{"formula": "Cu3Sn", "sg": "I4/mmm, #139", "case": "fixed Cu3Ge cell", "xc": "DFT-PBEsol", "resistivity ρ at 300 K [uOhm cm]": 3, "observed": "unstrained Cu3Sn (Cmcm): resistivity 8.93 μΩ cm (polycrystal, 295 K, van der Pauw)"}
{"formula": "Te2AsPSe", "sg": "C2/m, #12", "xc": "GW (G₀W₀@r2SCAN)", "theoretical band-gap energy [eV]": 0.6}
{"formula": "SnAsS3", "sg": "R-3, #148", "xc": "DFT (LDA)", "theoretical band-gap energy [eV]": 0.7}
{"formula": "Bi3SbTe6", "sg": "P21/m", "case": "(10-2) surface, ending in Te over Te and SbTe2, from the bulk band edges", "xc": "r2SCAN+rVV10", "surface electron affinity χ [eV]": 4.4}
{"formula": "Sr3LaCu2O8", "sg": "Amm2", "xc": "DFT-r2SCAN", "principal component of the electric field gradient at the lanthanum site [×10²¹ V/m²]": -8.01, "La quadrupolar asymmetry parameter η_Q": 0.07, "magnitude of the La quadrupole coupling constant [MHz]": 39.9, "max. NQR freq. (La) [MHz]": 8.54}
{"formula": "K2AgIrCl6", "sg": "P-3m1, #164", "case": "+1% strain applied along the [1-100] axis", "xc": "DFT-HSE06", "theoretical lowest direct bandgap [eV]": 3.593, "E(ε) − E(0) [meV per atom]": 0.157, "uniaxial normal stress (compression negative) [GPa]": 0.168}
{"formula": "Ba3V2O3S4(11-20) surface", "sg": "P63, #173", "case": "Ba termination above S", "xc": "DFT-r2SCAN", "displacement of surface barium atoms away from the middle of the slab [Å]": -0.19}
{"formula": "cubic zirconium monocarbide", "case": "calculated at 300 K", "xc": "DFT-r2SCAN", "frequency below which phonons contribute 50% of κ_L [cm^-1]": 165, "frequency below which phonons contribute 90% of κ_L [cm^-1]": 279}
{"formula": "Ni(NO3)2·4H2O", "sg": "P-1, #2", "xc": "DFT-HSE06", "maximum magnitude of the atomic-sphere moment μ(Ni) [Bohr magnetons]": 1.75}
{"formula": "PbBi2Fe2TiO9", "sg": "Cmm2, #35", "xc": "r2SCAN+U", "NN Ti–O separation [Å]": 1.74, "NN Fe–O separation [Å]": 1.84, "NN Bi–O separation [Å]": 2.25, "NN Pb–O separation [Å]": 2.45}
{"formula": "Cu2AlO2", "sg": "P-3m1, #164", "xc": "DFT-r2SCAN", "enthalpy of formation [eV/atom]": -1.7}
{"formula": "rocksalt terbium monoantimonide(111) surface", "case": "half a layer of Sb termination above Tb", "xc": "r2SCAN+rVV10", "surface formation energy [J/m^2]": 1.7}